{"compound": "LiCaMgSiN3", "space_group": "C2/m", "method": "an estimate of Ce³⁺'s light (PBEsol ΔSCF and a learned potential's force constants, scaled to measurement)", "predicted energy of the 5d–4f luminescence of Ce³⁺ [eV]": 1.92}